Computed values

r²SCAN predicts that SrZr3O4F6 [Fm-3m] has a highest phonon frequency ω_max of 690 1/cm, an average phonon frequency of 326 1/cm, a Debye temperature ΘD based on the mean phonon frequency ⟨ω⟩ of 624 K, a largest gap in the phonon spectrum of 34 1/cm, a zero-point vibrational energy of 60.5 meV per atom and a cv at 298 K of 0.518 J/g·K. r²SCAN gives K3EuV2O8 [P21/m] a highest phonon frequency ω_max of 938 1/cm, a highest LO phonon frequency at Γ of 938 1/cm, an average phonon frequency of 322 1/cm, a Debye temperature ΘD based on the mean phonon frequency ⟨ω⟩ of 619 K, a largest gap in the phonon spectrum of 319 1/cm and a zero-point vibrational energy of 60.0 meV per atom. As measured, Ca2RuO4 (Pbca) has a Debye temperature of 400 K (orthorhombic S-Pbca layered perovskite, single crystal, calorimetric, relaxation calorimetry). r²SCAN gives Ca2RuO4 [Pbca] a highest phonon frequency ω_max of 701 1/cm, a highest LO phonon frequency at Γ of 701 1/cm, an average phonon frequency of 332 1/cm, a Debye temperature ΘD based on the mean phonon frequency ⟨ω⟩ of 637 K, a largest gap in the phonon spectrum of 8 1/cm and a zero-point vibrational energy of 61.8 meV per atom.